DFT results

(110) Cs2SiH6 surface [Fm-3m, no. 225], 5.9-Å-thick slab / DFT (r2SCAN) / surface electron affinity: 1.46 eV
ZrTiGeS6 [P3m1, no. 156] / r2SCAN+rVV10 / lowest optical phonon at the zone centre (negative if imaginary): 27.05 cm⁻¹
Sr2Ta2O7 [Cmcm], electrons / HSE06 + spin-orbit coupling / highest power factor over relaxation time (300 K): 4.5 ×10¹⁰ W/(m K² s) / highest power factor over relaxation time (600 K): 9.6 ×10¹⁰ W/(m K² s) / highest power factor over relaxation time (900 K): 18 ×10¹⁰ W/(m K² s)
chalcopyrite ZnSiP2 [I-42d, no. 122] / DFT (r2SCAN) (remark: without LO-TO splitting) / top optical phonon: 487 cm⁻¹ [experimental value: highest zone-centre phonon = 494 cm⁻¹ (optical phonon spectroscopy)]
AgRhS2 [R3m, no. 160] / DFT (r2SCAN) / distance to the next valence band: 0.25 eV
perovskite CaPdH3 / DFT (r2SCAN) / electrons per atom (filled shells, Pd 4d): 9.4 / band centre from the Fermi level (filled shells, Pd 4d): -4.23 eV / electrons per atom (filled shells, H 1s): 1.4 / band centre from the Fermi level (filled shells, H 1s): -6.17 eV
ZnIn2GeO6 [R3] / DFT (r2SCAN) / static permittivity: 14.8
Tl3CdMn2Cl9 [P-3m1] / r2SCAN+U+rVV10 shifted to the HSE06 gap / refractive index at long wavelengths: 1.96 / electronic permittivity: 3.84 / refractive index at 589 nm: 2.01 / birefringence at long wavelengths: 0.000 / birefringence at 589 nm: 0.000 / Abbe number: 28
RhAl2 [Fm-3m, no. 225] / hybrid DFT (HSE06) / density of states within about 0.4 eV of the Fermi level: 0.385 states/eV per atom
Na3TaSeS3 [Cm, no. 8] / hybrid DFT (HSE06) / transverse speed of sound in a polycrystal: 1.484 km/s / elastic Debye temperature: 161.3 K
amorphous As32Sn13Se55 / r2SCAN+rVV10 (remark: a learned potential made the glass) / density: 4.824 g/cm³ / Young's modulus: 20.013 GPa / mean coordination: 2.637 / mean bond length: 2.542 Å / formation energy: -0.123 eV/atom
Hg3MoSe2F6 [P-1, no. 2] / r2SCAN+U / sizes of spin moments (with spin-orbit coupling, Mo): 1.09 μB / net spin moment (with spin-orbit coupling): 2.00 μB per formula unit